Computed values

Ca2Rh5B4 [Fmmm] was studied in r2SCAN meta-GGA, where its maximum phonon wavenumber equals 724 1/cm, its phonon band centre equals 288 1/cm, its equivalent Debye temperature for the first phonon frequency moment equals 552 K, its largest gap in the phonon spectrum equals 55 1/cm, its zero-point energy (ZPE) equals 53.5 meV atom⁻¹ and its specific heat capacity at constant volume c_V (T = 298 K) equals 0.357 J/(g K).
B2Mo5P [I4/mcm, no. 140] was studied in r2SCAN meta-GGA, where its maximum phonon wavenumber equals 605 1/cm, its phonon band centre equals 285 1/cm, its equivalent Debye temperature for the first phonon frequency moment equals 546 K, its largest gap in the phonon spectrum equals 116 1/cm, its zero-point energy (ZPE) equals 53.0 meV atom⁻¹ and its specific heat capacity at constant volume c_V (T = 298 K) equals 0.313 J/(g K). Experiment gives it a Debye temperature of 501 K (tetragonal Cr5B3 type, ceramic, calorimetric, heat capacity).
Within r2SCAN meta-GGA, RbZn2(BO3)Br2 [R32] is found to have a maximum phonon wavenumber of 1329 1/cm, a highest zone-center longitudinal optical phonon frequency of 1311 1/cm, a phonon band centre of 338 1/cm, an equivalent Debye temperature for the first phonon frequency moment of 648 K, a largest gap in the phonon spectrum of 285 1/cm and a zero-point energy (ZPE) of 62.8 meV atom⁻¹.
Within r2SCAN+U, CaCoMg14O16 [P4/mmm, no. 123] is found to have a maximum phonon wavenumber of 730 1/cm, a highest zone-center longitudinal optical phonon frequency of 716 1/cm, a phonon band centre of 381 1/cm, an equivalent Debye temperature for the first phonon frequency moment of 730 K, a largest gap in the phonon spectrum of 16 1/cm and a zero-point energy (ZPE) of 70.8 meV atom⁻¹.
Within r2SCAN+U, CaNiO7P2 [P-1, no. 2] is found to have a maximum phonon wavenumber of 1247 1/cm, a highest zone-center longitudinal optical phonon frequency of 1244 1/cm, a phonon band centre of 489 1/cm, an equivalent Debye temperature for the first phonon frequency moment of 938 K, a largest gap in the phonon spectrum of 159 1/cm and a zero-point energy (ZPE) of 90.9 meV atom⁻¹.
Within r2SCAN+U, Fe2La3O10 [C2/m, no. 12] (remark: may be too low, without LO-TO splitting) is found to have a maximum phonon wavenumber of 653 1/cm.
Mg3Sn [P63/mmc, no. 194] was studied in r2SCAN meta-GGA, where its maximum phonon wavenumber equals 260 1/cm, its phonon band centre equals 156 1/cm, its equivalent Debye temperature for the first phonon frequency moment equals 298 K, its largest gap in the phonon spectrum equals 0 1/cm, its zero-point energy (ZPE) equals 28.9 meV atom⁻¹ and its specific heat capacity at constant volume c_V (T = 298 K) equals 0.494 J/(g K).
Within r2SCAN meta-GGA, A15 AlV3 is found to have a maximum phonon wavenumber of 360 1/cm, a phonon band centre of 221 1/cm, an equivalent Debye temperature for the first phonon frequency moment of 424 K, a largest gap in the phonon spectrum of 50 1/cm, a zero-point energy (ZPE) of 41.1 meV atom⁻¹ and a specific heat capacity at constant volume c_V (T = 298 K) of 0.501 J/(g K).
Within r2SCAN+U, YCu3V4O12 [C2/m] (remark: may be too low, without LO-TO splitting) is found to have a maximum phonon wavenumber of 666 1/cm.
Within r2SCAN+U+rVV10, molybdenum oxytrifluoride [Cm, no. 8] is found to have a maximum phonon wavenumber of 962 1/cm, a highest zone-center longitudinal optical phonon frequency of 962 1/cm, a phonon band centre of 339 1/cm, an equivalent Debye temperature for the first phonon frequency moment of 650 K, a largest gap in the phonon spectrum of 93 1/cm and a zero-point energy (ZPE) of 63.0 meV atom⁻¹.
CoMg14NiO16 [Pmmm, no. 47] was studied in r2SCAN+U, where its maximum phonon wavenumber equals 691 1/cm, its highest zone-center longitudinal optical phonon frequency equals 688 1/cm, its phonon band centre equals 390 1/cm, its equivalent Debye temperature for the first phonon frequency moment equals 748 K, its largest gap in the phonon spectrum equals 0 1/cm and its zero-point energy (ZPE) equals 72.5 meV atom⁻¹.
Within r2SCAN+U, Ba5Mn4Nd8O21 [I4/m, no. 87] is found to have a maximum phonon wavenumber of 590 1/cm, a highest zone-center longitudinal optical phonon frequency of 580 1/cm, a phonon band centre of 254 1/cm, an equivalent Debye temperature for the first phonon frequency moment of 487 K, a largest gap in the phonon spectrum of 0 1/cm and a zero-point energy (ZPE) of 47.2 meV atom⁻¹.
Within r2SCAN meta-GGA, ZnWN2 [P63/mmc] is found to have a maximum phonon wavenumber of 745 1/cm, a phonon band centre of 369 1/cm, an equivalent Debye temperature for the first phonon frequency moment of 708 K, a largest gap in the phonon spectrum of 195 1/cm, a zero-point energy (ZPE) of 68.6 meV atom⁻¹ and a specific heat capacity at constant volume c_V (T = 298 K) of 0.270 J/(g K).
Within r2SCAN+U+rVV10, Cs3I5Mn [I4/mcm, no. 140] is found to have a maximum phonon wavenumber of 212 1/cm, a highest zone-center longitudinal optical phonon frequency of 212 1/cm, a phonon band centre of 68 1/cm, an equivalent Debye temperature for the first phonon frequency moment of 130 K, a largest gap in the phonon spectrum of 66 1/cm and a zero-point energy (ZPE) of 12.7 meV atom⁻¹.
O2ScTeY [P21/m, no. 11] was studied in r2SCAN meta-GGA, where its maximum phonon wavenumber equals 610 1/cm, its highest zone-center longitudinal optical phonon frequency equals 603 1/cm, its phonon band centre equals 276 1/cm, its equivalent Debye temperature for the first phonon frequency moment equals 530 K, its largest gap in the phonon spectrum equals 0 1/cm and its zero-point energy (ZPE) equals 51.3 meV atom⁻¹.
Ca2Sb2Sr [P-3m1, no. 164] was studied in r2SCAN+rVV10, where its maximum phonon wavenumber equals 223 1/cm, its highest zone-center longitudinal optical phonon frequency equals 215 1/cm, its phonon band centre equals 123 1/cm, its equivalent Debye temperature for the first phonon frequency moment equals 237 K, its largest gap in the phonon spectrum equals 8 1/cm and its zero-point energy (ZPE) equals 23.0 meV atom⁻¹.
zinc gallium telluride [I-42m, no. 121] was studied in r2SCAN+rVV10, where its maximum phonon wavenumber equals 243 1/cm, its highest zone-center longitudinal optical phonon frequency equals 243 1/cm, its phonon band centre equals 128 1/cm, its equivalent Debye temperature for the first phonon frequency moment equals 246 K, its largest gap in the phonon spectrum equals 15 1/cm and its zero-point energy (ZPE) equals 23.8 meV atom⁻¹.
BiO3Sr [R3, no. 146] was studied in r2SCAN meta-GGA, where its maximum phonon wavenumber equals 578 1/cm, its highest zone-center longitudinal optical phonon frequency equals 578 1/cm, its phonon band centre equals 261 1/cm, its equivalent Debye temperature for the first phonon frequency moment equals 501 K, its largest gap in the phonon spectrum equals 30 1/cm and its zero-point energy (ZPE) equals 48.5 meV atom⁻¹.
CdMg3Te4 [P-43m, no. 215] was studied in r2SCAN+rVV10, where its maximum phonon wavenumber equals 287 1/cm, its highest zone-center longitudinal optical phonon frequency equals 287 1/cm, its phonon band centre equals 146 1/cm, its equivalent Debye temperature for the first phonon frequency moment equals 279 K, its largest gap in the phonon spectrum equals 80 1/cm and its zero-point energy (ZPE) equals 27.1 meV atom⁻¹.
Al2Mg3O12Si3 [Ia-3d, no. 230] was studied in r2SCAN meta-GGA, where its maximum phonon wavenumber equals 1069 1/cm, its phonon band centre equals 484 1/cm, its equivalent Debye temperature for the first phonon frequency moment equals 928 K, its largest gap in the phonon spectrum equals 147 1/cm, its zero-point energy (ZPE) equals 90.0 meV atom⁻¹ and its specific heat capacity at constant volume c_V (T = 298 K) equals 0.807 J/(g K). Experimentally, it has a Debye temperature of 788 K (pyrope, 298 K, from elastic constants, from room-temperature elastic moduli).
Within r2SCAN+rVV10, hexagonal barium bromide is found to have a maximum phonon wavenumber of 164 1/cm, a highest zone-center longitudinal optical phonon frequency of 164 1/cm, a phonon band centre of 88 1/cm, an equivalent Debye temperature for the first phonon frequency moment of 169 K, a largest gap in the phonon spectrum of 0 1/cm and a zero-point energy (ZPE) of 16.4 meV atom⁻¹.
Within r2SCAN meta-GGA, Ge2La6MgS14 [P3, no. 143] is found to have a maximum phonon wavenumber of 438 1/cm, a highest zone-center longitudinal optical phonon frequency of 438 1/cm, a phonon band centre of 196 1/cm, an equivalent Debye temperature for the first phonon frequency moment of 375 K, a largest gap in the phonon spectrum of 40 1/cm and a zero-point energy (ZPE) of 36.4 meV atom⁻¹.
Within r2SCAN meta-GGA, AgO14P4Ru2 [P-1, no. 2] (remark: may be too low, without LO-TO splitting) is found to have a maximum phonon wavenumber of 1146 1/cm.
Within r2SCAN meta-GGA, cuprous sulfate [C2/c, no. 15] is found to have a maximum phonon wavenumber of 1145 1/cm, a highest zone-center longitudinal optical phonon frequency of 1145 1/cm, a phonon band centre of 423 1/cm, an equivalent Debye temperature for the first phonon frequency moment of 812 K, a largest gap in the phonon spectrum of 286 1/cm and a zero-point energy (ZPE) of 78.7 meV atom⁻¹.